Simulation summary

Calculations on Cu₃Ba₂O₄Cl₂ [#139] with GGA-PBE yield a volume of 20.2 Å³ per atom. In experiments on Cu3Ba2O4Cl2 (I4/mmm), the volume is 19.10 Å³/atom (diffraction).
Calculations on BaAt₂ [#164] with PET-MAD-S 1.6+D3(BJ) (machine-learned potential) yield a lowest optical phonon at the zone centre (negative if imaginary) of 43.60 cm⁻¹.
With r2SCAN+rVV10, we obtain for a configurationally random alloy of Pt₀.₆₁₉Hf₀.₃₈₁Se₂ [#164] a mixing energy of 52.9 meV/atom, an interaction parameter of 0.672 eV per shared site, a net spin moment of 0.00 μB/atom, a density of 8.18 g/cm³ and a volume above Vegard's law of 3.4 %.
Calculations on GaAlIn₂Sc₈ [#44] with MACE-MPA-0 (machine-learned potential) yield a volume of 22.2 Å³ per atom.
Calculations on In₂HgTe₃Se [#19] with r2SCAN+rVV10 yield a magnetic moment of 0.00 μB per atom.
With r²SCAN, we obtain for Ba₃ZnTa₂O₉ (barium zinc tantalate) [#164] (absolute temperature 300 K) a cubic forces at classical thermal displacements percent of harmonic of 14, a four phonon percent of heat carrying phonons scattering of 8 and a tunnelling percent of conductivity of 10.
With r²SCAN, we obtain for La5Sc [Cmmm] a field gradient Vzz (Sc) of -0.74 ×10²¹ V/m², a field gradient's asymmetry (Sc) of 0.42, a quadrupole coupling size (Sc) of 3.94 MHz and a highest NQR line (Sc) of 0.829 MHz.
With r2SCAN + spin-orbit coupling, we obtain for n-type conduction in Ga₂Te₃ (gallium(III) telluride) [#109] (remark: The undoped crystal's own electrons and holes change the coefficient by 10 μV/K or more up to 10¹⁸ per cm³ at 900 K, and the second set's often at heavier doping and lower temperature too. Those values hang on the gap, and on giving electrons and holes the same relaxation time. r2SCAN usually makes a gap too narrow. HSE06 gives these bands a gap of 1.41 eV) a Seebeck coefficient at 600 K (doping 1e+18 per cm³) of -610 μV/K, a Seebeck coefficient at 600 K (doping 1e+19 per cm³) of -413 μV/K, a Seebeck coefficient at 600 K (doping 1e+20 per cm³) of -225 μV/K and a Seebeck coefficient at 600 K (doping 1e+21 per cm³) of -75 μV/K.
Calculations on SnBaGeO₅ [#15] with r²SCAN yield an energy above hull of 19 meV/atom, a cohesive energy of 5.17 eV/atom, a density of 5.87 g/cm³ and a formation energy with spin-orbit coupling of -2.242 eV/atom.
Calculations on I-42d CuAlSe2(110) on P-4m2 Ga2AsP(112) [zincblende (110)], fit 2 with r2SCAN+rVV10 with dielectric-dependent hybrid r2SCAN band edges (remark: not checked against measurements) yield a valence offset (film less substrate) of -0.45 eV and a conduction offset (film less substrate) of 0.26 eV.
Calculations on Mg₈LaSr₃ [#160] with r²SCAN yield a plasma frequency of 3.02 eV, a rms Fermi velocity of 3.75 ×10⁵ m/s, a resistivity times mean free path of 21.7 ×10⁻¹⁶ Ω m², a lowest plasma frequency of 2.89 eV, a highest plasma frequency of 3.09 eV and a resistivity times mean free path along best axis of 20.5 ×10⁻¹⁶ Ω m².
With HSE, we obtain for V on Mg's site in MgCdSe2 [P-4m2] a transition level above valence band (+1/0) of 1.55 eV and a transition level below conduction band (+1/0) of 0.95 eV.